First-principles data

Formula	Symmetry	Functional	Result	experiment
Sc-Zr compound ScZr2	#139	GGA-PBE	density 5.37 g/cc; formation energy with respect to competing phases 65 meV atom⁻¹; cohesive energy per atom 5.46 eV/atom; D(EF) 1.69 per eV per atom	-
cadmium zinc sulfide (Cd5Zn3S8)	#8	HSE06@PBE	calculated electronic band gap 2.15 eV	-
NaBi(BO3)2	#167	r²SCAN	density 5.00 g/cc; formation energy with respect to competing phases 36 meV atom⁻¹; cohesive energy per atom 5.22 eV/atom	-
sphalerite ZnSe	-	HSEsol	V/N 22.4 Å³ per atom	volume = 22.76 Å³/atom (diffraction)